formula	space group	measured	functional	remark	result
Mg-Zr-Pd compound MgZrPd	P31m, trigonal	-	r²SCAN	doubtful: the average over energy may be far from the value at the Fermi level itself, and can even change the other way	density of states within about 0.4 eV of the Fermi level 0.794 states/eV per atom
Fm-3m Yb(100) on Fm-3m CaO(100)	-	-	r2SCAN+rVV10 with HSE06 band edges	this method failed a lab check: a barrier's change between two metals on one substrate	electron barrier 0.47 eV; hole barrier 4.85 eV
MoTe2F	R-3m, rhombohedral	-	PBEsol+DMFT	-	largest lasting moment of a d shell in the paramagnet 0.138 μB; largest instantaneous moment of a d shell 1.815 μB; mass enhancement of the quasiparticles 1.097
pyrite-type TiO2	Pa-3	TiO2 (P42/mnm): volume = 10.41 Å³/atom (diffraction)	HSE06	-	volume 9.4 Å³ per atom